DFT results

formula, space group, system, functional, result, measured
rock-salt InAs, Fm-3m, -, DFT-r2SCAN, net magnetization 0.00 μ_B/atom, -
CaZr4P5, I4/m, -, "a learned potential, Reuss's bound at 300 K, on a structure that the potential relaxed and DFT didn't", "KR (300 K, MLIP) 123.4 GPa", -
SnCu2Br6, Cm, -, r2SCAN+rVV10, theoretical energy gap 0.34 eV, -
V2S5, C2/m, -, DFT-PBEsol, crystallographic density Dx 3.52 g cm⁻³; total DOS at the Fermi energy 0.56 per eV per atom, V2S5 (phase not stated): density 3 g/cm³ (specific gravity)
Sb2STe2, R3m, "sheet, 1 layer", SevenNet-0+D3(BJ) (machine-learned potential), cleavage energy 0.44 J/m^2, -
FeO, Immm, "double counting: following, kelvin: 600", "PBEsol+DMFT at 600 K, paramagnetic", DMFT band gap in the paramagnetic phase 2.4 eV; largest long-lived local moment of the paramagnet along a single axis from dynamical mean-field theory 3.9 μ_B; maximum root-mean-square z component of the instantaneous local moment in DMFT 3.87 μ_B, -
RbPt2Ge2, I4/mmm, "(001) surface, another cut", DFT-r2SCAN, E_surf 0.49 J/m^2, -
"GaAs doped to 10^19 atoms/cm³ with beryllium and to 10^20.7 atoms/cm³ with antimony (grown at 1000 °C, anion share 0.58)", -, -, our DFT code (r2SCAN), log10 of the hole concentration in cm⁻³ 19.00; log10 of the compensating charge density in e/cm³ 15.07; log10 of the solubility limit in cm⁻³ 20.90; dopant chemical potential relative to saturation -0.141 eV, -
half-Heusler BiPtLu, -, -, DFT-r2SCAN, crystallographic density Dx 13.25 g cm⁻³; E_hull (compound itself excluded from the hull) -172 meV atom⁻¹; crystal binding energy relative to isolated atoms 5.19 eV/atom; total DOS at the Fermi energy 0.03 per eV per atom, -
Lu3Ca5As6, R3, -, DFT-r2SCAN, largest local moment 0.10 μ_B; μ_0M_s 0.03 T; absolute spin polarisation at the Fermi level 57 %; energy of the lowest non-ferromagnetic order relative to the ferromagnetic state 5 meV per magnetic atom, -
Ni4SrGe3, P4/mmm, -, DFT-r2SCAN, cell volume per atom 15.8 Å³ per atom, -
Ag5Pd4Pr, P4/mmm, pair: Ag Pd, "a learned potential, in random cells that it relaxed and DFT didn't", "chemical ordering energy from an ML potential on its own optimized structures, without DFT reoptimization 152 meV atom⁻¹", -
Cs2Ti2O5, Fdd2, -, r2SCAN+U, crystallographic density Dx 3.72 g cm⁻³; E_hull (compound itself excluded from the hull) 101 meV atom⁻¹, -
OsThSi3, I4mm, -, DFT-r2SCAN, crystallographic density Dx 9.39 g cm⁻³; E_hull (compound itself excluded from the hull) -30 meV atom⁻¹; crystal binding energy relative to isolated atoms 6.30 eV/atom; total DOS at the Fermi energy 0.29 per eV per atom, -
TcCl2F2, P-421m, -, DFT-r2SCAN, theoretical energy gap 1.65 eV, -
MoRb2O2S2, C2/c, -, r2SCAN+rVV10, bulk modulus K 20 GPa, -
ScCrB2O6, R-3, "double counting: following, kelvin: 600", PBEsol+DMFT at 600 K, magnetic-ion share of the DMFT DOS at the gap edge where that share is smaller (0 if gapless or if a wide band sets the gap) 73 %; mean long-time local moment on chromium in dynamical mean-field theory 3.0 μ_B, -
2H-CdI2, P-3m1, -, DFT-HSE06, theoretical energy gap 3.31 eV, "band gap 3.48 eV (an indirect gap, at 77 K, by optical absorption, on a single crystal)"
CrTlOF2, P4/mmm, -, DFT-r2SCAN, heat of formation -2.18 eV/atom, -
Hg3Sr2Ba, P-3m1, -, DFT (LDA), heat of formation -0.61 eV/atom, -
CaRbH2F, P4/mmm, -, DFT-HSE06, theoretical min. direct gap 4.23 eV, -
MgGeN2, R3m, +0.75% biaxial strain in the (0001) plane, DFT-PBEsol, "C33 290.6 GPa; C44 53.85 GPa; strain energy 1.225 meV atom⁻¹; direction-averaged in-plane stress σip (positive for tension) 2.400 GPa; polycrystalline Poisson's ratio ν (Hill average) 0.277; speed of sound (longitudinal, polycrystalline) 7.227 km s⁻¹", -
"10 µm of 2H-Al3GaN4, doped to 2e15 cm⁻³", -, -, Quantum ESPRESSO (PBE), breakdown voltage (BV) 3320 V; tunneling current density at breakdown (log10) -8.43 A/cm²; v_drift of electrons at breakdown 1.02 10⁷ cm/s, -
Zn2SrF6, P-31m, -, DFT-r2SCAN, cell volume per atom 14.1 Å³ per atom, -